compound  space group  case  observed  theory  result
rock-salt europium monoxide  -  -  a = 5.144 Å (rock salt, 300 K)  HSE06+D3  lattice constant a 5.050 Å
ordered Hf0.75Ti0.25TaSi  Amm2  -3% [010] uniaxial strain  -  r2SCAN meta-GGA  lattice constant a 5.388 Å; lattice constant b 5.222 Å; lattice constant c 14.56 Å; density 11.51 g/cm³; mean distance to the nearest neighbour 2.661 Å; shortest distance from Hf to its first shell of neighbours 2.683 Å
Al4As3GaN2  I-4m2  at a pressure of 3 GPa  -  r2SCAN meta-GGA  lattice constant a 3.642 Å; lattice constant c 24.71 Å; density 4.360 g/cm³; mean distance to the nearest neighbour 2.144 Å; shortest distance from As to its first shell of neighbours 2.349 Å; longest distance from As to its first shell of neighbours 2.367 Å
Sr5CaAg4Zn2  C2/m  -  -  r2SCAN meta-GGA  lattice constant a 10.88 Å; lattice constant b 7.683 Å; lattice constant c 8.695 Å; density 5.011 g/cm³; mean distance to the nearest neighbour 3.276 Å; β of the conventional cell 108.4 °
CoNiSn4  R-3m  -  -  r2SCAN meta-GGA  lattice constant a 4.361 Å; lattice constant c 21.42 Å; density 8.366 g/cm³; mean distance to the nearest neighbour 2.657 Å; shortest distance between two atoms 2.645 Å
ordered MoS0.5SeTe0.5  P3m1  Cl(Se) center (site 1 of 2), 12.5% Cl substitution  -  r2SCAN+rVV10  lattice constant a 3.338 Å; lattice constant c 13.10 Å; mean distance from the doped site to its 3 nearest neighbours 2.538 Å; change in volume per atom 0.006 %
Cu4MgSc  F-43m  +2% [111] uniaxial strain  -  r2SCAN meta-GGA  lattice constant a 7.028 Å; density 6.191 g/cm³; mean distance to the nearest neighbour 2.608 Å; shortest distance from Cu to its first shell of neighbours 2.456 Å; longest distance from Cu to its first shell of neighbours 2.517 Å; mean transverse strain -0.439 %
CGeSi8  Cm  Sn(Si) center (site 5 of 8), 3.12% Sn substitution  -  r2SCAN meta-GGA  lattice constant a 19.44 Å; lattice constant b 3.716 Å; lattice constant c 5.266 Å; mean distance from the doped site to its 4 nearest neighbours 2.520 Å; change in volume per atom 1.516 %